Computed values

GW (G0W0@r2SCAN) run on spinel MgGa2O4 (Fd-3m) finished: calculated electronic band gap = 6.00 eV
HSE06 run on potassium peroxide (K2O2) (Cmce, #64) finished: calculated electronic band gap = 4.00 eV
PBEsol run on BaAsH (R3m, #160), in the unit cell of BaPH finished: calculated electronic band gap = 0.35 eV
rev-vdW-DF2 run on Sr3SeO6 (R-3, #148) finished: calculated electronic band gap = 2.86 eV
r2SCAN run on SnCoMn2 (F-43m, #216), (111) plane strained biaxially by +2%, remaining dimensions unchanged finished: calculated electronic band gap = 0.00 eV
HSE06 run on NaCaVO4 (Cmcm) finished: calculated electronic band gap = 5.32 eV
r2SCAN run on Ga3Fe5Ge2 (Cmcm, #63) finished: calculated electronic band gap = 0.00 eV
AM05 run on Al4CuNi3 (Pmmm, #47), in the unit cell of Pt3CuAl4 finished: calculated electronic band gap = 0.00 eV
optPBE-vdW run on Ag8Ca3Sr (C2, #5) finished: calculated electronic band gap = 0.00 eV
HSE06 run on ZrSnS3 (Pnma) finished: calculated electronic band gap = 1.52 eV; vs lab value: band gap 1.21 eV (powder, optical measurement)
HSE06 run on Li2MgNi3O8 (R-3m) finished: calculated electronic band gap = 2.70 eV
r2SCAN run on CaEuCN2Cl2 (Cm, #8) finished: calculated electronic band gap = 1.34 eV
GW (G0W0@r2SCAN) run on Bi2Ba4O (I4mm, #107), start: r²SCAN finished: calculated electronic band gap = 1.40 eV
HSE06 run on TaK3TeSe3 (R3m, #160) finished: calculated electronic band gap = 2.74 eV
LDA (VWN) run on cubic hafnium oxide (Fm-3m, #225) finished: calculated electronic band gap = 3.63 eV; vs lab value: HfO2 (phase not stated): band gap 5.8 eV (approximate)
RS-DDH+SOC run on Al2BiLaO6 (Imm2, #44), uniaxially strained by -1.5% along [100] finished: calculated electronic band gap = 4.63 eV
HISS run on Ga2In2BAs5 (I-4m2, #119) finished: calculated electronic band gap = 1.00 eV
r2SCAN+rVV10 run on Al4As2Se3 (Cc) finished: calculated electronic band gap = 1.97 eV
PBEsol run on ZnCd3Te3S (Pmm2, #25), uniaxially strained by +2% along [001] finished: calculated electronic band gap = 0.28 eV
HSE06 run on AuBa2As (Fm-3m, #225) finished: calculated electronic band gap = 0.92 eV
HSE03 run on NaCl-type indium monotelluride finished: calculated electronic band gap = 0.00 eV; vs lab value: InTe (tetragonal TlSe-type, I4/mcm): band gap 0.4 eV (77 K, scanning tunnelling spectroscopy)
HSE06 run on AlGaZnO4 (Imma, #74) finished: calculated electronic band gap = 5.11 eV
r2SCAN+rVV10 run on Ni2SeS3 (P-3m1, #164) finished: calculated electronic band gap = 0.00 eV
r2SCAN run on Ag4TeS5 (I4/m, #87) finished: calculated electronic band gap = 0.00 eV
HSE06 run on Eu2SiN2O2 (P-3m1, #164) (remark: doubtful) finished: calculated electronic band gap = 1.57 eV
HSE06 run on C14H13BrClN3O3 (P-1, #2) finished: calculated electronic band gap = 3.04 eV
HSE06 run on RhNaTe2 (P-3m1, #164) finished: calculated electronic band gap = 0.73 eV
HSE06 run on Ca4LiB3N6 (Im-3m, #229), in the unit cell of LiSr4B3N6 finished: calculated electronic band gap = 2.90 eV
r2SCAN run on Al4CuPd3 (P4/mmm, #123) finished: calculated electronic band gap = 0.00 eV
HSE06 run on C3H4N8O4 (P-1) finished: calculated electronic band gap = 4.29 eV
PBEsol run on CuNiLa2Si4 (Amm2, #38), (001) plane strained biaxially by +2.4%, remaining dimensions unchanged finished: calculated electronic band gap = 0.00 eV
GW (G0W0@HSE06) run on Ga2TeSe (Ima2, #46), (001) plane strained biaxially by -1.5% finished: calculated electronic band gap = 0.64 eV; vs lab value: GaTe0.5Se0.5 (alloy, monoclinic, C2/m): band gap 1.8 eV (nanostructure, photoluminescence)